AsF<sub>5</sub> (P6<sub>3</sub>/mmc, No. 194), scheme: MBD, parts: molecules
functional: PBE+MBD
average atomic volume from MBD-corrected PBE: 16.13 Å3/atom
lattice energy from PBE with many-body dispersion: 29.3 kJ mol⁻¹
measured: volume = 15.42 Å³/atom (diffraction)